First-principles data

r2SCAN meta-GGA gives CdAu₂F₁₂ (C2/c, No. 15) an avg. Bader charge (Cd) of 1.59 e, an avg. Bader charge (Au) of 2.22 e and an avg. Bader charge (F) of -0.50 e.
HSE06 hybrid DFT predicts that RbMnHfF₇ (Cmcm, No. 63) has a calculated E_g (direct) of 6.37 eV and a calculated band-gap energy (incl. SOC) of 6.37 eV.
r2SCAN meta-GGA predicts that Gd₂MgGeO₆ (R3̄, No. 148) has a convex hull distance ΔE_hull of 32 meV/atom, an atomization energy per atom of 6.12 eV/atom and a theoretical density of 7.59 g/cm^3.
r2SCAN+U gives A-site-ordered perovskite EuCu₃Fe₄O₁₂ a bulk modulus B of 206 GPa.
r2SCAN meta-GGA gives Ca₂Zn₁₂Al₅ (R3̄m, No. 166) a real permittivity ε′ at 633 nm of -21 and an ε_2 at 633 nm of 42.
r2SCAN meta-GGA predicts that CsGd(SO4)2 (R32) has a 300 K effective density of valence-band states N_V of 1.8e+21 per cm³, a spacing between the uppermost valence band and the next one of like spin of 0.00 eV and an energy separation between the spin-up and spin-down valence-band maxima of 0.00 eV.
DFT (PBEsol) gives rock-salt lead selenide (-1.2% [111] uniaxial strain) an E_strained − E_unstrained of 0.600 meV/atom and a tension-positive uniaxial stress of -0.556 GPa.
r2SCAN meta-GGA gives CaLaAuGa (F-43m) a NN Ca–Au separation of 3.21 Å, a NN La–Au separation of 3.21 Å and a NN La–Ga separation of 3.21 Å.
optB86b-vdW gives Cd₂HgCu₂S₅ (R3m, No. 160) (remark: doubtful: it includes the strain energy of another functional's geometry) a ΔE_f of -0.35 eV/atom.
r2SCAN meta-GGA predicts that LaAu₃Sn (Cmcm, No. 63) has a D(E_F) of 0.44 per eV per atom.
HSE06 hybrid DFT gives Al₂SiTe (I4̄2d, No. 122) a calculated E_g (direct) of 1.59 eV, a calculated band-gap energy (incl. SOC) of 1.47 eV, a theoretical density of 3.30 g/cm^3 and a signed distance to the hull of all other phases (positive above) of 36 meV/atom.
r2SCAN with spin–orbit coupling gives C16H11F3N2O3 (P-1) a valence-band spin splitting of 0.00 meV, a valence-band linear Rashba/Dresselhaus spin-splitting coefficient of 0.00 eV Å, a conduction band spin-splitting energy of 0.00 meV and a spin-splitting parameter α of the conduction band of 0.00 eV Å.
In experiments on CaMoO4 (I41/a), the bulk modulus is 80 GPa. r2SCAN meta-GGA predicts that scheelite-type calcium molybdate (I4₁/a, No. 88) has a bulk modulus B of 85 GPa.
r2SCAN+U predicts that CdMn₂SnO₆ (R3, No. 146) has a net spin moment with SOC of 8.00 μB per formula unit.
r2SCAN+rVV10 predicts that Ag₂F(101̄0) on a SrN₆(001) substrate has a shortest film–substrate distance of 2.35 Å and an interface dipole Δ of -0.958 eV.
r2SCAN meta-GGA predicts that Ca₂Sc₂Ge₂O (I4/mmm, No. 139) has a Drude plasma frequency of 1.44 eV, an rms band velocity at the Fermi level of 4.13 ×10⁵ m/s, a product of resistivity and mean free path of 107 ×10⁻¹⁶ Ω m², an ω_p,min of 1.09 eV, a maximum plasma energy ħω_p of 1.59 eV and a ρ_0λ along the best axis of 91.7 ×10⁻¹⁶ Ω m².
r2SCAN+rVV10 gives MnS(100) on an InAs(110) substrate a work of interfacial separation of 0.38 J m⁻², a shortest film–substrate distance of 2.84 Å and an interface dipole Δ of 0.20 eV.
r2SCAN+rVV10 with HSE06 band edges gives orthorhombic BaTiO₃(010) with a BiInO₃(100) overlayer a valence band lineup (BiInO₃ measured from BaTiO₃) of 0.33 eV.
HSE06 hybrid DFT gives CaSc2Te4 (C2/m) a calculated VBM–CBM gap of 1.11 eV.
BEEF-vdW gives Nb_Ge in chalcopyrite cadmium germanium phosphide (1 out of 8) (remark: doubtful: it includes the strain energy of another functional's geometry) an energy of substitution of 0.23 eV.
r2SCAN+U gives SrMn₃(PO₄)₃ (Imma, No. 74) a bulk modulus B of 106 GPa.
r2SCAN+U gives double perovskite NiMnSc₂O₆ (600 K) a lattice thermal conductivity κ_L in the a direction of 2.9 W m-1 K-1, a κ_L,b of 3.2 W m-1 K-1 and a κ_ph ∥ c of 2.8 W m-1 K-1.
r2SCAN meta-GGA predicts that Nd4Mg3Co2 (P2/m) has a largest local spin moment inside an atomic sphere, neglecting 4f moments of 1.35 Bohr magnetons.
r2SCAN meta-GGA gives HfVAs (Pnma, No. 62) (remark: metallic, and in good metals electrons carry most of the heat) a B/G ratio of 1.39, a longitudinal sound velocity v_L of 5.06 km s⁻¹, a speed of sound (transverse waves) of 3.07 km s⁻¹, a mean sound velocity v_m of 3.39 km s⁻¹, a Debye characteristic temperature of 399 K and a κ_ph,min of 0.98 W m-1 K-1.
HSE06 with spin–orbit coupling predicts that the GaAs/In₀.₀₆₂₅Al₀.₁₈₇₅Ga₀.₇₅As interface on GaAs(001) has a conduction band lineup (In₀.₀₆₂₅Al₀.₁₈₇₅Ga₀.₇₅As measured from GaAs) of 0.075 eV, a valence band lineup (GaAs measured from In₀.₀₆₂₅Al₀.₁₈₇₅Ga₀.₇₅As) of 0.077 eV, a calculated energy gap of GaAs of 1.304 eV and a calculated energy gap of In₀.₀₆₂₅Al₀.₁₈₇₅Ga₀.₇₅As of 1.456 eV.
HSE06 on a learned potential's paths predicts that migration of the oxygen vacancy in indium oxide (In₂O₃) (Pbcn, No. 60) (ion charge: -2, path: the easiest) has a barrier height for migration of 0.85 eV.
r2SCAN+rVV10 predicts that indium(I) selenide (In₂Se) (P6₃/mmc, No. 194) has a D(E_F) of 0.28 per eV per atom.
r2SCAN meta-GGA predicts that V_O[0] in magnesium metagermanate ilmenite (in the oxygen-rich limit) has a ΔE_f of 5.41 eV.
Experimentally, Cu3Sn (Cmcm) has a volume of 14.27 Å³/atom (293 K, diffraction). PET-OMAD-S (machine-learned potential) predicts that Cu₃Sn (P6₃/mmc, No. 194) has an atomic volume of 13.8 A^3/atom.
r2SCAN meta-GGA gives A15 Zr₃Sn a CIE 1976 lightness of 79, a colour parameter a* of 3, a CIE 1976 b* coordinate of 7 and a chroma (C*_ab) of 8.
r2SCAN meta-GGA predicts that SrIn₃ (P6₃/mmc, No. 194) has a Drude plasma frequency of 5.17 eV, an rms band velocity at the Fermi level of 6.98 ×10⁵ m/s, a product of resistivity and mean free path of 14.1 ×10⁻¹⁶ Ω m², an ω_p,min of 4.51 eV, a maximum plasma energy ħω_p of 6.28 eV and a ρ_0λ along the best axis of 10.1 ×10⁻¹⁶ Ω m².
r2SCAN meta-GGA gives Hf3Fe2Zn3 (P-62m) an interband imaginary permittivity ε″ at 3 eV of 15 and an interband imaginary permittivity ε″ at 5 eV of 7.1.